DFT results

| compound | symmetry | system | method | remark | result | experimental value |
|---|---|---|---|---|---|---|
| orthorhombic SrPdCd2 | #63 | - | r2SCAN | - | stiffness matrix element C11 82.2 GPa; stiffness matrix element C12 32.5 GPa; stiffness matrix element C13 55.1 GPa; stiffness matrix element C22 66.2 GPa; stiffness matrix element C23 28.6 GPa; stiffness matrix element C33 75.0 GPa | - |
| tetragonal Ca2Cu3AgSb4 | #115 | - | r2SCAN | - | free-carrier plasma frequency 4.56 eV; Fermi velocity vF (rms) 8.47 ×10⁵ m/s; ρλ 21.3 ×10⁻¹⁶ Ω m²; smallest intraband plasma frequency 1.99 eV; plasma frequency along the direction where it is highest 5.40 eV; resistivity × MFP along the best axis 15.5 ×10⁻¹⁶ Ω m² | - |
| tetragonal Ti2MoPd | #123 | - | HSE06 | - | lowest ω_opt(Γ) (< 0 if imaginary) 101.5 cm⁻¹ | - |
| rhombohedral lithium hexafluoroniobate | #148 | - | r2SCAN | - | average on-site force constant of Li 46 N/m; average on-site force constant of Nb 709 N/m; average on-site force constant of F 151 N/m | - |
| tetragonal Ba8Sb5H | #82 | - | r2SCAN+rVV10 | - | E_hull 46 meV/atom; energy of cohesion 3.65 eV per atom; mass density 5.07 g/cm3; SOC-corrected formation energy -1.211 eV per atom | - |
| La4PtAl12 | Im-3m | - | r2SCAN | - | 450 nm reflectance 60 %; 550 nm reflectance 60 %; 633 nm reflectance 60 %; 650 nm reflectance 61 % | - |
| tetragonal Nb3Se2 | #139 | - | RPA@r2SCAN | doubtful: it includes the strain energy of another functional's geometry | heat of formation -0.7 eV per atom | - |
| Ti2Pd2AlSb | I-42d | - | HSE06 | - | calculated electronic band gap 0.9 eV | - |
| orthorhombic La3RuSn2 | #62 | - | r2SCAN | - | free-carrier plasma frequency 1.69 eV; Fermi velocity vF (rms) 2.12 ×10⁵ m/s; ρλ 39.9 ×10⁻¹⁶ Ω m²; smallest intraband plasma frequency 1.09 eV; plasma frequency along the direction where it is highest 2.41 eV; resistivity × MFP along the best axis 20.6 ×10⁻¹⁶ Ω m² | - |
| Bi3InSe6 | P21/m | - | r2SCAN+rVV10 | - | stiffness matrix element C46 3.2 GPa | - |
| Ga4P2AsSb | P3m1 | - | optB88-vdW | - | V/N 24 Å3/atom | - |
| orthorhombic lanthanum chromite | #74 | - | r2SCAN+U | - | V/N 12 Å3/atom | LaCrO3 (Pnma): volume 11.76 Å³/atom (293 K, diffraction) |
| monoclinic Sn2MnSe3S3 | #8 | +0.5% biaxial strain in the (001) plane | LDA | - | max. atomic spin moment ms 2.981 μ_B | - |
| amorphous Sn60In20W20 oxide | - | - | r2SCAN+rVV10 | a learned potential made the glass; this method failed its lab check; its conductivities tend to be low | thermal conductivity at 300 K from Allen-Feldman theory 0.700 W m-1 K-1; thermal diffusivity at 300 K 0.294 mm²/s | - |
| tetragonal RhNiMg2 | #123 | - | r2SCAN+rVV10 | - | DOS within ~0.4 eV of EF 0.437 states/eV per atom | - |
| hexagonal Zr7Co3 | #186 | - | r2SCAN | - | electric field gradient Vzz at Co 7.97 ×10²¹ V/m²; Co quadrupolar asymmetry parameter ηQ 0.40; Co quadrupolar coupling constant CQ (absolute value) 80.9 MHz; maximum cobalt nuclear quadrupole resonance (NQR) frequency 17.1 MHz | - |
| orthorhombic Co5NiPt4 | #47 | - | r2SCAN | - | stiffness matrix element C44 123 GPa; stiffness matrix element C55 32.9 GPa; stiffness matrix element C66 125 GPa | - |
| orthorhombic ScMg5 | #65 | - | r2SCAN | - | ρλ along the worst axis 15.4 ×10⁻¹⁶ Ω m² | - |
| monoclinic nitryl fluoride | #14 | - | r2SCAN+rVV10 | - | electron effective mass along [010] 3.1 m_0; electron effective mass along [100] 3.9 m_0 | - |
| RbAgTeCl6 | P312 | - | r2SCAN+rVV10 | - | energy offset between the first and second valence bands 0.00 eV | - |
| tetragonal NaLiSnWN4 | #82 | - | HSE06 | - | calculated electronic band gap 1.6 eV | - |
| orthorhombic Zr2Al3 | #43 | - | r2SCAN | - | bare intraband plasma frequency ħω_p 3.17 eV; smallest principal Drude plasma energy ħω_p 2.50 eV; lowest plasmon energy ħω_pl 16.34 eV; percentage of solar radiation absorbed by an opaque slab 47 %; daylight transmittance of a 10 nm film 24 %; hyperbolic window width 0.00 eV | - |
| monoclinic Y6As3PS2 | #12 | - | r2SCAN | - | Y-4d N(EF) per eV per Y atom 0.42; As-4s N(EF) per eV per As atom 0.002; As-4p N(EF) per eV per As atom 0.077; P-3p N(EF) per eV per P atom 0.067; S-3p N(EF) per eV per S atom 0.056 | - |
| (11-20) trigonal RbGaSbH surface | #156 | 6.5 Å film | PET-OMAD-S (machine-learned potential) | - | surface formation energy 0.4 J m⁻² | - |
| monoclinic Sc4PdPt5 | #12 | - | r2SCAN | - | real part of the dielectric function at 633 nm 2.0; imaginary dielectric function ε2(633 nm) 20 | - |
| triclinic C15H22AlNO | #2 | - | r2SCAN+rVV10 | - | effective mass of holes at 2° to the a-axis 3.3 m_0; hole effective mass perpendicular to the ab plane 37 m_0 | - |
| HgZnTe2 | I-42d | temperature: 300 | derived from AMSET without the carriers' screening of phonons (r2SCAN's bands fitted to HSE06's, with spin-orbit coupling), and from the phonons' Boltzmann equation (r2SCAN) | - | peak p-type ZT at 600 K with the lattice thermal conductivity scaled from 300 K 0.86 | - |
| LiRh4In3 | I4/mmm | - | r2SCAN | - | D(EF) 0.33 per eV per atom | - |
| triclinic Er2CuGe4O12 | #2 | - | r2SCAN+U | - | closest Ge–O contact distance 1.73 Å; closest Cu–O contact distance 1.96 Å; closest Er–O contact distance 2.22 Å | - |
| tetragonal SrCuO2 | - | - | r2SCAN | The state that began with all its spins parallel has lost its moments, and lies 29 meV per spin above this order in r2SCAN, which is far less than parallel spins do in the model. So its spins don't follow the model, and none of these values can be relied on | Weiss temperature -385 K | - |
| Fe2PoBr8 | C2/m | - | r2SCAN+U+rVV10 | - | net magnetization 0.0 Bohr magnetons per atom | - |
| hexagonal LaCu2 | #191 | - | r2SCAN | - | zero-point lattice expansion ΔV/V 0.34 % of volume; equilibrium volume at 300 K 20.88 Å3/atom; density ρ at T = 300 K 7.05 g/cm3; bulk modulus K0 in the static approximation 70 GPa; incompressibility at 0 K 69 GPa; incompressibility at 300 K 67 GPa | volume 20.81 Å³/atom (diffraction) |